Computed values

Calculations on monoclinic Al3ZnRh in #14 with DFT-r2SCAN yield a perceptual lightness L* of 80, a CIELAB a* of -2, a b* value of -1 and a C*ab of 2. With r2SCAN+U, we obtain for triclinic V5MgO10 in #1 a μ0M of 0.46 T. Calculations on orthorhombic HfCa3O5 in #61 with DFT-r2SCAN yield a density of 5.19 g/cm³, a formation energy with respect to competing phases of 38 meV/atom and a cohesive energy of 6.40 eV atom⁻¹. Calculations on the (001) surface of monoclinic Pt2CuCa7O12 in #5 (terminated by Ca over O, from the bulk band edges) with DFT-HSE06 yield a CBM depth below vacuum of 1.77 eV. With HSEsol, we obtain for CrB-type scandium monosilicide in #63 (at 2.5 GPa) a volume per atom of 17.2 Å^3/atom. With DFT-r2SCAN, we obtain for orthorhombic AgTaP4O13 in #19 a largest component of the Pockels tensor of 1.21 pm/V, a largest product of the cubed refractive index and the Pockels coefficient of 6.30 pm/V and a highest n³r normalized by the relative permittivity in the field direction of 0.76 pm/V. With r2SCAN with HSE06's shift, we obtain for Sn0.59In0.36Zn0.05O1.77 glass (remark: a learned potential made the glass) a refractive index at 633 nm of 2.101. Calculations on wurtzite MgO in P63mc with r2SCANh yield a computed band gap of 5.05 eV. As measured, MgO (Fm-3m) has a band gap of 7.83 eV. Calculations on Na2In2GeSe6 in Cc with DFT (LDA) yield a volume per atom of 27.0 Å^3/atom. Experiment gives it a volume of 28.33 Å³/atom (293 K, diffraction). With DFT-r2SCAN, we obtain for Sr2GaTaO6 in Fm-3m an enthalpy of formation of -3.05 eV atom⁻¹. Calculations on hexagonal Ga4TeSe3 in #186 (calculated at 600 K) with r2SCAN+rVV10 yield a phonon thermal conductivity along the a axis of 8.0 W/m·K, a b-direction phonon thermal conductivity kph of 8.0 W/m·K and a c-axis phonon thermal conductivity kph of 0.41 W/m·K. Calculations on triclinic NbK2Si6O15 in #2 with DFT-r2SCAN yield an absolute value of the nuclear quadrupole coupling constant of niobium of 58.7 MHz and a highest Nb NQR frequency of 9.65 MHz. Calculations on trigonal CdTlRbCl6 in #149 with DFT-HSE06 yield a computed min. direct gap of 3.71 eV, a computed band gap with SOC of 3.65 eV and a computed spin-orbit-corrected direct band-gap energy of 3.69 eV. Calculations on cubic AlV6Sb in #200 with DFT-r2SCAN yield a stiffness coefficient c11 of 279 GPa, a stiffness coefficient c12 of 123 GPa and a stiffness coefficient c44 of 42.2 GPa. Calculations on cubic potassium hexabromoselenate in #225 with r2SCAN+rVV10 yield a conduction-band density-of-states effective mass of 0.86 m₀, a conduction-band effective DOS at 300 K of 2e+19 cm⁻³, a gap to the next-higher conduction band of 1.36 eV, a hole eff. mass of 1.4 m₀, a density of states effective mass of holes of 6.0 m₀ and an effective valence band density of states (300 K) of 3.7e+20 cm⁻³. With DFT-r2SCAN, we obtain for Y2ZrGaN in P4/mmm a plasma frequency of 3.39 eV, an rms electron group velocity at EF of 4.85 ×10⁵ m/s, an interconnect figure of merit ρλ of 21.3 ×10⁻¹⁶ Ω m², a ħω_p,min of 3.35 eV, a largest principal value of ωp of 3.41 eV and a product of resistivity and electron mean free path along the most favourable axis of 20.9 ×10⁻¹⁶ Ω m².